First-principles data

According to PBEsol, CsMnCl3 (Pm-3m) (-3% biaxial strain in the (001) plane) has a mean atomic volume of 24.2 Å3/atom. Experimentally, unstrained CsMnCl3 (R3m) has a volume of 28.11 Å³/atom (diffraction).
At the rev-vdW-DF2 level, HfPtS₆Sn (#8) shows a mean atomic volume of 21.2 Å3/atom.
According to PET-OMat-S (machine-learned potential), Ba3In2O6 (I4/mmm) (-2.4% biaxial strain in the (001) plane) has a mean atomic volume of 17.5 Å3/atom. In the lab, unstrained Ba3In2O6 (I4/mmm) shows a volume of 17.29 Å³/atom (diffraction).
According to r²SCAN+rVV10, AgAl2Se4 (I-4) has a mean atomic volume of 25.0 Å3/atom.
At the EAM (force field) level, PtTi₇ (#225) shows a mean atomic volume of 17.4 Å3/atom.
According to HSE06+D3, Al₂Mg₂S₃Te₂ (#164) has a mean atomic volume of 23.9 Å3/atom.
At the r²SCAN level, MnFeRhGa (P-4m2) shows a mean atomic volume of 13.3 Å3/atom.
At the MACE-MPA-0 (machine-learned potential) level, GeO₁₄Si₃Y₄ (#6) shows a mean atomic volume of 13.6 Å3/atom.
According to r²SCAN, Au₂CdS₄Si (#81) has a mean atomic volume of 29.5 Å3/atom.
According to r²SCAN, Ba₁₀O₂₄P₆S (#147) has a mean atomic volume of 17.1 Å3/atom. Experiment gives Ba10O24P6S (P-3) a volume of 17.00 Å³/atom (diffraction).
According to HISS, Cu₃Mo₃Ru₂ (#155) has a mean atomic volume of 13.7 Å3/atom.
According to PET-MAD-S 1.6 (machine-learned potential), Pb2SnS3 (Pmmn) has a mean atomic volume of 26.6 Å3/atom.